{"compound": "CdMn2SnO6", "space_group": "#146", "method": "r2SCAN+U", "TC [K]": 243, "TMF [K]": 348, "Curie–Weiss temperature [K]": 307, "spin-wave bandwidth [meV]": 96, "spin-wave stiffness [meV Å²]": 105, "exchange stiffness constant Aex [pJ/m]": 2.9}
{"compound": "Co5FeS8", "space_group": "F-43m", "method": "r2SCAN meta-GGA", "TC [K]": 207, "TMF [K]": 290, "Curie–Weiss temperature [K]": -257, "spin-wave bandwidth [meV]": 56, "spin-wave stiffness [meV Å²]": 1090}
{"compound": "FrNiCoF6", "space_group": "Imma", "method": "r2SCAN+U", "TC [K]": 91, "TMF [K]": 183, "Curie–Weiss temperature [K]": -286, "spin-wave bandwidth [meV]": 61, "spin-wave stiffness [meV Å²]": 151, "exchange stiffness constant Aex [pJ/m]": 0.87}
{"compound": "Lu2Mn2O7", "space_group": "Fd-3m", "experiment": "Curie-Weiss temperature 59.9 K (by magnetic susceptibility, on a powder)", "method": "r2SCAN+U", "TC [K]": 57, "TMF [K]": 95, "Curie–Weiss temperature [K]": 95, "spin-wave bandwidth [meV]": 23, "spin-wave stiffness [meV Å²]": 27, "exchange stiffness constant Aex [pJ/m]": 0.55}
{"compound": "Ti3V5O16", "space_group": "#8", "method": "r2SCAN+U", "TC [K]": 58, "TMF [K]": 100, "Curie–Weiss temperature [K]": 96, "spin-wave bandwidth [meV]": 102, "spin-wave stiffness [meV Å²]": 84, "exchange stiffness constant Aex [pJ/m]": 0.64}
{"compound": "WCrIr6", "space_group": "#187", "method": "r2SCAN meta-GGA", "TC [K]": 369, "TMF [K]": 557, "Curie–Weiss temperature [K]": 557, "spin-wave bandwidth [meV]": 417}
{"compound": "Bi4CoFe3O12", "space_group": "#1", "method": "r2SCAN meta-GGA", "TC [K]": 644, "TMF [K]": 889, "Curie–Weiss temperature [K]": -869, "spin-wave bandwidth [meV]": 123}
{"compound": "GaVF6", "space_group": "#148", "method": "r2SCAN+U", "TC [K]": 1.0, "TMF [K]": 1.4, "Curie–Weiss temperature [K]": 1.4, "spin-wave bandwidth [meV]": 0.76, "spin-wave stiffness [meV Å²]": 1.3, "exchange stiffness constant Aex [pJ/m]": 0.01}